[hybrid DFT (HSE06)] LiNbO3-type ZnTiO3 (R3c): theoretical E_gap = 4.65 eV; vs observed: ZnTiO3 (R-3): band gap 3.1 eV
[r²SCAN+U] rhombohedral MnNaNi2O6 (R3): theoretical E_gap = 0.00 eV
[DFT (r2SCAN)] FeCrO3 (R-3): theoretical E_gap = 0.88 eV; vs observed: FeCrO3 (alloy, R-3c): band gap 1.67 eV (diffuse reflectance at room temperature)
[DFT (r2SCAN)] hexagonal Nb5Si3 (P63/mcm): theoretical E_gap = 0.00 eV; vs observed: Nb5Si3 (I4/mcm): band gap 0 eV (metallic, no gap)
[hybrid DFT (HSE06)] cubic BaF6Mg2 (Fm-3m): theoretical E_gap = 9.72 eV
[DFT (r2SCAN)] Y6Ni2Pb (Immm): theoretical E_gap = 0.00 eV
[DFT (PBEsol)] tetragonal Ga2NbRu (I-4m2), constrained to the NbRuAl2 lattice: theoretical E_gap = 0.00 eV
[hybrid DFT (HSE06)] cubic H6MgOsZn (F-43m): theoretical E_gap = 3.94 eV
[hybrid DFT (HSE06)] Tl2SeBr4 (I4/mmm): theoretical E_gap = 2.12 eV
[DFT (r2SCAN)] trigonal CHf2NaO2 (P-3m1): theoretical E_gap = 0.00 eV
[hybrid DFT (HSE06)] trigonal BaCl6Ra2 (P-3m1): theoretical E_gap = 6.60 eV
[r²SCAN+rVV10] triclinic BaGa2S6Sn (P1): theoretical E_gap = 2.71 eV
[hybrid DFT (HSE06)] tetragonal BeF2 (I4/mcm): theoretical E_gap = 10.53 eV
[hybrid DFT (HSE06)] Zr5AgSb3 (P63/mcm): theoretical E_gap = 0.00 eV
[hybrid DFT (HSE06)] GaInSe2, two-dimensional structure: theoretical E_gap = 2.45 eV
[DFT (r2SCAN)] tetragonal B14Ca3Si2 (I4/mmm), spin-unpolarized: theoretical E_gap = 0.00 eV
[PBE0] cubic Br4CsK3 (Pm-3m): theoretical E_gap = 6.13 eV
[hybrid DFT (HSE06)] tetragonal F6MgTl2Zn (P4/mmm): theoretical E_gap = 4.91 eV
[GW (G₀W₀@PBE)] rutile GeO2 (P42/mnm), initial symmetry Pnnm: theoretical E_gap = 3.61 eV; vs observed: band gap 4.68 eV (rutile)
[hybrid DFT (HSE06)] orthorhombic PdPtS2 (Pmmm): theoretical E_gap = 1.06 eV
[hybrid DFT (HSE06)] cubic F6InSc (Fm-3m): theoretical E_gap = 8.33 eV
[r²SCANh] trigonal Li2Lu2O5Rb2 (P3m1): theoretical E_gap = 3.38 eV
[hybrid DFT (HSE06)] trigonal Be2MgN2 (P-3m1): theoretical E_gap = 5.40 eV
[DFT (r2SCAN)] ScYN2 (P4/nmm): theoretical E_gap = 0.46 eV